Crystal; Space group; Case; experimental value; Theory; Result
BiI6KMg; No. 149; (0001) plane strained biaxially by +1%; -; r2SCAN+rVV10; calculated smallest direct gap 3.101 eV
fluorite O2Th; -; -; band gap 5.4 eV (fluorite (cubic), single crystal, spectroscopic ellipsometry); DD-RSH-CAM; calculated smallest direct gap 7.461 eV
Cs2PbTe2; Ibam; +2.4% biaxial strain in the (001) plane, other dimensions held; -; GW (G0W0@r2SCAN); calculated smallest direct gap 2.620 eV
MgO; P3m1; on the lattice of ZnO; unstrained MgO (rock-salt, Fm-3m): band gap 7.8 eV (approximate); HSE; calculated smallest direct gap 5.245 eV
Mg3BN3; P63/mmc; +1.5% biaxial strain in the (0001) plane; -; r²SCAN; calculated smallest direct gap 1.657 eV
Ge5Ni2Pt3Ti5; No. 5; -; -; evGW@r2SCAN; calculated smallest direct gap 1.226 eV
AlGa4InN6; No. 143; -; -; WC; calculated smallest direct gap 1.715 eV
reidite (O4SiZr); No. 88; (110) plane strained biaxially by +1.5%; -; HSE; "calculated smallest direct gap 6.061 eV; hole effective mass (harmonic mean over directions) 1.561 mₑ; strain-induced change in total energy 5.520 meV atom⁻¹; direction-averaged in-plane stress σip (positive for tension) 6.280 GPa"
AlAsIn2P2; No. 8; constrained to the In2GaP2As lattice; -; GW (G0W0@r2SCAN); calculated smallest direct gap 1.776 eV
Cl6Fr2KSc; No. 225; -; -; AK13; calculated smallest direct gap 4.792 eV
Tl2ZnF4; I4/mmm; -1% biaxial strain in the (001) plane; -; r²SCAN; calculated smallest direct gap 3.976 eV
Ca3N3V; No. 63; -; -; HSE; calculated smallest direct gap 1.953 eV
CdMg4S4Se; No. 119; -; -; WC; calculated smallest direct gap 2.408 eV
ordered W0.5Mo0.5O3; No. 160; (0001) plane strained biaxially by -1%; -; HSE; "calculated smallest direct gap 3.344 eV; strain-induced change in total energy 2.343 meV atom⁻¹; direction-averaged in-plane stress σip (positive for tension) -2.481 GPa"
In2MoO6; I-42m; -; -; r2SCAN0; calculated smallest direct gap 5.073 eV
Cd3HgSe3Te; No. 156; constrained to the HgZn3Se3Te lattice; -; HISS; calculated smallest direct gap 0.947 eV
TaS2IBr; P-1; -; -; r2SCAN+D3(BJ); calculated smallest direct gap 1.657 eV
Bi2Cs2K2Zn; No. 166; -; -; HSE; calculated smallest direct gap 1.154 eV
high-temperature tetragonal NbO5P; -; +1.6% biaxial strain in (100), no Poisson relaxation; -; DD-RSH-CAM; calculated smallest direct gap 7.018 eV
As2NaRbZn2; No. 164; constrained to the RbNaZn2P2 lattice; -; HSE; calculated smallest direct gap 1.288 eV
BiCs2PSr2; No. 99; +3% biaxial strain in (100), no Poisson relaxation; -; LDA (VWN); calculated smallest direct gap 0.576 eV
As2Ba3BiNa3; No. 189; at 1.5 GPa; -; evGW0@r2SCAN; calculated smallest direct gap 1.593 eV
AsBiIr2S2; No. 4; -; -; HSE; "calculated smallest direct gap 2.015 eV; hole effective mass (harmonic mean over directions) 0.410 mₑ"
ordered InAs0.875Sb0.125; No. 115; -; -; HSE; calculated smallest direct gap 0.278 eV